Calculated properties

| compound | space group | system | theory | valence band maximum below the vacuum level [eV] | observed |
|---|---|---|---|---|---|
| 6H-ZnSe | P63mc | (21-30) surface, ending in ZnSe over ZnSe, from the bulk band edges | HSE06 hybrid DFT | 6.39 | ZnSe (phase not stated): surface ionisation energy 6.82 eV (photothreshold) |
| AgLaSrS₃ (100) surface | C2/m | - | r2SCAN meta-GGA | 4.66 | - |
| PbSe₂ (110) surface | Pa-3 | top layer Se, then Pb (out of Pb₂Se₂) and Se, from the bulk band edges | HSE06 hybrid DFT | 4.54 | - |
| ScBiO3 | P21/c | (001) surface, 3.8 Å film | r2SCAN+rVV10 | 6.25 | - |
| RhSi3P3 | P21 | (100) surface, ending in Si2P over P, from the bulk band edges | HSE06 hybrid DFT | 5.85 | - |
| Fe₂GeO₅ (001) surface | Cmcm | slab thickness = 14.2 Å | r2SCAN meta-GGA | 6.46 | - |
| InS | - | sheet | r2SCAN meta-GGA | 6.61 | - |
| HfSr₆O₈ (100) surface | Fm-3m | top layer Sr₂HfO₄, then O, from the bulk band edges | r2SCAN meta-GGA | 4.59 | - |
| defect zinc blende Si₃P₄ (100) surface | - | top layer 2 P, then 2 Si, from the bulk band edges | r2SCAN meta-GGA | 5.76 | - |
| Al₄YN₅ (11-20) surface | P6₃mc | - | r2SCAN meta-GGA | 4.18 | - |
| pyrite-type SiN₂ (001) surface | - | slab thickness = 11.1 Å | TASK | 5.87 | - |
| ordered Hg₀.₅Cd₀.₅Te (11-20) surface | R3m | - | r2SCAN+rVV10 | 5.26 | - |
| ordered Sr₀.₂₅Ca₀.₇₅Te (010) surface | Cmmm | top layer SrCaTe₂, then Ca₂Te₂, from the bulk band edges | r2SCAN+rVV10 | 4.56 | - |
| MoPb₃O₆ (100) surface | Pnma | - | r2SCAN meta-GGA | 7.11 | - |
| SrMn2As2 | I4/mmm | (101) surface, ending in As over Mn, from the bulk band edges | HSE06 hybrid DFT | 5.03 | - |
| Ag₂CaF₆ (011) surface | P-1 | top layer F, then 2 F, from the bulk band edges | HSE06 hybrid DFT | 8.97 | - |
| Cs₂SiAs₂ (010) surface | Ibam | top layer Cs, then As, from the bulk band edges | HSE06 hybrid DFT | 2.31 | - |
| MnIn₂TeO₈ (010) surface | Cmmm | slab thickness = 10.4 Å | DFT (PBEsol) | 6.77 | - |
| LuHOSe (100) surface | P2₁/m | slab thickness = 5.1 Å | r2SCAN meta-GGA | 5.59 | - |
| Ca2(Se2O5)(SeO3) | P-1 | (010) surface, ending in O over O, Se and Se, from the bulk band edges | r2SCAN meta-GGA | 6.69 | - |
| WPO₄F (11-1) surface | C2/c | top layer O, then P, from the bulk band edges | r2SCAN+U | 9.47 | - |
| Ga₄NP₂As (010) surface | Cm | slab thickness = 3.7 Å | HSE12 | 6.37 | - |
| double perovskite YBa₂SbO₆ (100) surface | - | top layer YSbO₄, then O, from the bulk band edges | r2SCAN meta-GGA | 5.56 | - |
| YVO2(SeO3)2 | Aem2 | (110) surface, ending in O over O and O, from the bulk band edges | r2SCAN meta-GGA | 7.48 | - |
| MoScBiO₆ (11-24) surface | P-31c | top layer O, then O and BiScMoO₂, from the bulk band edges | HSE06 hybrid DFT | 6.61 | - |
| V₂CuSrO₇ (100) surface | Pnma | top layer Sr, then 2 O, from the bulk band edges | HSE06 hybrid DFT | 5.99 | - |
| BeZnSi₂N₄ (010) surface | Pc | - | r2SCAN meta-GGA | 5.81 | - |
| delafossite AgRhO2 | R-3m | (01-12) surface, ending in O over AgRh, from the bulk band edges | HSE06 hybrid DFT | 5.72 | - |
| Ag2GaBSe4 | I-4 | (110) surface, ending in Se over AgB, from the bulk band edges | HSE06 hybrid DFT | 6.05 | - |
| Be₂HgTe₃ (010) surface | Imm2 | - | r2SCAN meta-GGA | 5.45 | - |
| La₂LiHO₃ (011) surface | Immm | top layer O, then La, from the bulk band edges | HSE06 hybrid DFT | 4.81 | - |
| SnCu₂S₃ (010) surface | Imm2 | slab thickness = 5.7 Å | DFT-LDA | 5.40 | SnCu2S3 (Cc): surface ionisation energy 5.18 eV (powder, photoemission yield spectroscopy) |